Crystal, Space group, System, Method, Static ε_r, experimental value
anatase-type SnO2, I41/amd, -1.2% biaxial strain in the (001) plane, revPBE+D3(BJ), 9.8, unstrained SnO2 (P42/mnm): static permittivity = 9 (ceramic)
BaCO3, P63mc, -, DFT-r2SCAN, 7.6, "BaCO3 (Pnma): static permittivity = 8.53 (powder, 291 K, dielectric measurement at 200 kHz)"
triclinic Sb3AsO6, No. 1, -, r²SCAN+rVV10, 11.3, -
wurtzite GaN, P63mc, -, DFT-PBE, 10.8, static permittivity = 9 (300 K)